Calculated properties

crystal & space group & system & method & remark & result & experimental value \\
\hline
MnPd2Pt5 & I4/mmm & - & r2SCAN meta-GGA & - & small-sphere absorption in water over the 400–700 nm range 13 μm²/μm³; small-sphere absorption in water over the 700–1350 nm range 2.8 μm²/μm³ & - \\
CaCu6Sn2 & P4/mmm & - & r2SCAN meta-GGA & - & per-atom electron population of the occupied Cu(3d) states 9.8; copper 3d band centre (filled states only, Fermi level at zero) -3.02 eV; per-atom electron population of the occupied Sn(5s) states 1.5; tin 5s band centre (filled states only, Fermi level at zero) -7.84 eV; per-atom electron population of the occupied Sn(5p) states 3.5; tin 5p band centre (filled states only, Fermi level at zero) -2.96 eV & - \\
K4Ru2OCl10 & I4/mmm & - & r²SCAN+rVV10 & - & pressure derivative of the highest mode frequency 9.3 cm-1/GPa; Grüneisen parameter γi of the highest-wavenumber mode 0.20; smallest Gruneisen parameter of phonon modes at 50 cm-1 and above 0.0; incompressibility 21 GPa & - \\
Nb5Mn4Fe & P4/mmm & - & r2SCAN meta-GGA & - & intraband plasma frequency 3.89 eV; root mean square (RMS) electron velocity on the Fermi surface 3.90 ×10⁵ m/s; product of resistivity and mean free path 16.2 ×10⁻¹⁶ Ω m²; smallest principal plasma frequency 3.56 eV; ωp,max 4.04 eV; ρλ along the most favorable axis 14.2 ×10⁻¹⁶ Ω m² & - \\
V2WIr3 & P4/mmm & - & r2SCAN meta-GGA & - & magnetic moment 0.00 μB per atom & - \\
Sr3Au4Sb2 & C2/m & (001)-oriented surface, outermost layer Au, subsurface Sr and Sb & r²SCAN+rVV10 & - & vacuum work function 3.73 eV & - \\
CaZrZn17 & R3m & - & r2SCAN meta-GGA & - & ΔEf -0.20 eV/atom & - \\
Ba2TiSiO6 & R-3m & - & r2SCAN meta-GGA & - & magnetic moment 0.00 μB per atom & - \\
LiErGe & P-62m & - & r2SCAN meta-GGA & - & 1D u_rms(Li) at 0 K 0.083 Å; 1D u_rms(Er) at 0 K 0.034 Å; 1D u_rms(Ge) at 0 K 0.041 Å & - \\
film of cubic HfO2(110) on rhombohedral SrZrN2(10-14) & - & - & r²SCAN+rVV10 & - & ideal work of separation 2.03 J m-2; shortest nearest-neighbour distance across the interface 2.15 Å; interface dipole 1.41 eV & - \\
BiFe2ScO6 & R3 & - & r²SCAN+U & - & B/G 2.28; longitudinal sound velocity 6.22 km/s; shear wave velocity 3.27 km/s; average acoustic velocity 3.66 km/s; TD 480 K; minimum lattice thermal conductivity 1.4 W/m·K & - \\
Sr8CoFe7O24 & Pm-3m & - & r²SCAN+U & - & per-atom electron population of the occupied Co(3d) states 6.7; cobalt 3d band centre (filled states only, Fermi level at zero) -5.29 eV; per-atom electron population of the occupied Fe(3d) states 5.6; iron 3d band centre (filled states only, Fermi level at zero) -6.05 eV; per-atom electron population of the occupied O(2p) states 5.1; oxygen 2p band centre (filled states only, Fermi level at zero) -2.60 eV & - \\
Nb5Hf & C2/m & -1.5% uniaxial deformation along [100], cell otherwise fixed & r2SCAN meta-GGA & - & min. optical phonon freq. at Γ (imag. as negative) 91.58 cm⁻¹ & - \\
SrHg2In2 & I4/mmm & - & DFT (PBEsol) & - & min. optical phonon freq. at Γ (imag. as negative) 33.89 cm⁻¹ & - \\
Ni6ZnAl8 & R-3 & - & DFT (PBEsol) & - & DOS within ~0.4 eV of EF 0.322 states/eV per atom & - \\
Ca2Ir3As4 & Fmmm & Mössbauer hyperfine parameters of 193Ir & r2SCAN meta-GGA & - & average Mössbauer isomer shift (IS) referenced to iridium metal -0.62 mm/s & - \\
NaLuP2S6 & P-1 & for T = 300 K & r2SCAN meta-GGA & - & κL along a in a single 100 nm grain 0.59 W/m·K; b-axis κph within one 100 nm crystallite 0.60 W/m·K; lattice thermal conductivity along the c axis within a single 100 nm grain 0.54 W/m·K & - \\
Na2CaPaF8 & I-4m2 & - & r2SCAN meta-GGA & - & m(Pa) 0.83 Bohr magnetons & - \\
Y2InCu3O6 & C2/m & - & r2SCAN meta-GGA & - & ΔEf -2.15 eV/atom & - \\
In2ZrF6 & C2/m & (110)-oriented surface, outermost layer In, subsurface F, from the bulk band edges & r²SCAN+rVV10 & - & surface electron affinity (EA) 2.88 eV & - \\
FeSbTe & P2/m & - & r²SCAN+SOC & - & MCA constant 1.74 MJ/m³; MCA energy 0.72 meV per magnetic atom & - \\
Cr2CoNi & Pmmm & - & r2SCAN meta-GGA & - & wavelength of the reflectance dip 700 nm; reflectance at the local minimum of the reflection spectrum 53 % & - \\
LiSiBS4 & I-4 & - & r2SCAN meta-GGA & - & electron effective mass mn* (density of states) 0.49 mₑ; conduction band effective density of states Nc at 300 K 8.7e+18 cm⁻³; energy difference between the first and second conduction bands 1.48 eV; effective mass of a hole (m*h) 1.0 mₑ; valence band DOS mass 1.0 mₑ; effective density of states in the valence band at 300 K 2.5e+19 cm⁻³ & - \\
Cs2Cu2Si8O19 & P2_1/m & - & HSE06 hybrid DFT & - & largest magnitude of the magnetisation integrated over one Cu-centred atomic sphere 0.77 Bohr magnetons & - \\
rock-salt SnSe & - & - & MS0 & - & atomic volume 26.8 A^3/atom & volume 27.27 Å³/atom (diffraction) \\
Ti2Pd3Ag & P4mm & - & r2SCAN meta-GGA & - & Vzz at the Ag nucleus -5.25 ×10²¹ V/m²; EFG asymmetry parameter η at the Ag site 0.00 & - \\
MgGeP2 & I-42d & - & r²SCAN+SOC & - & S (undoped, τ ∝ 1/DOS, 900 K) -98 μV/K & - \\
BaCu2S2 & I4/mmm & electrons & HSE06+SOC & - & thermoelectric power at 600 K and a carrier density of 1e+18 cm⁻³ -523 μV/K; thermoelectric power at 600 K and a carrier density of 1e+19 cm⁻³ -328 μV/K; thermoelectric power at 600 K and a carrier density of 1e+20 cm⁻³ -152 μV/K & - \\
LuCo4Ga & F-43m & - & DFT (PBEsol) & - & min. optical phonon freq. at Γ (imag. as negative) 115.2 cm⁻¹ & - \\
Sr2CaRhO6 & P2_1/c & for T = 600 K & r2SCAN meta-GGA & - & κL along a in a single 100 nm grain 1.3 W/m·K; b-axis κph within one 100 nm crystallite 1.2 W/m·K; lattice thermal conductivity along the c axis within a single 100 nm grain 1.4 W/m·K & - \\
Ag(111) in contact with β-silicon nitride-type Si3N4(0001) & - & - & r²SCAN+rVV10 & this method failed its lab check & ideal work of separation 0.96 J m-2; W_adh (upper limit 2 × metal surface energy) 0.96 J m-2; wetting angle 103 ° & - \\
BaSb2B2O7 & R32 & O vacancy (VO), at (0, 0, 0.5) on the 3b Wyckoff position & r²SCAN with HSE06 band edges & further charges may be stable & number of unpaired electrons (q = +2) 0.00; number of unpaired electrons (q = +1) 1 & - \\